NaCl-type thorium mononitride; HSE06; cell length a 5.147 angstrom [measured: a = 5.159 Å (fcc)]
TmAuSn [F-43m]; PBEsol; cell length a 6.666 angstrom [measured: a = 6.591 Å (diffraction)]
BiO(IO3) [Pca21]; r2SCAN; cell length a 5.662 angstrom; cell parameter along the b axis 11.128 angstrom; lattice constant c 5.741 angstrom [measured: a = 5.658, b = 11.039, c = 5.748 Å (296 K, diffraction, on the paper's own axes)]
SnZn4Se5 [Imm2]; r2SCAN; cell length a 4.033 angstrom; cell parameter along the b axis 21.72 angstrom; lattice constant c 5.736 angstrom; crystal density 5.124 g/cm³; mean nearest-neighbor separation 2.492 angstrom; minimum first-shell distance around Zn 2.432 angstrom
MgZn3Se2Te2 [P3m1]; HSE06; cell length a 4.226 angstrom; lattice constant c 14.01 angstrom; crystal density 4.856 g/cm³; mean nearest-neighbor separation 2.553 angstrom; minimum first-shell distance around Te 2.630 angstrom; longest Te bond length in the first coordination shell 2.793 angstrom
Sr2MgIr4Ge3 [P-4m2]; r2SCAN; cell length a 4.226 angstrom; lattice constant c 10.61 angstrom
YCuSnS3 [P21/m]; PBEsol; cell length a 3.883 angstrom; cell parameter along the b axis 10.09 angstrom; lattice constant c 6.620 angstrom; crystal density 4.912 g/cm³; mean nearest-neighbor separation 2.447 angstrom; conventional unit-cell parameter β 106.6 °
La5Ag [P4/mmm]; r2SCAN; cell length a 3.816 angstrom; lattice constant c 13.80 angstrom; crystal density 6.631 g/cm³; mean nearest-neighbor separation 3.482 angstrom; minimum first-shell distance around Ag 3.288 angstrom; longest Ag bond length in the first coordination shell 3.288 angstrom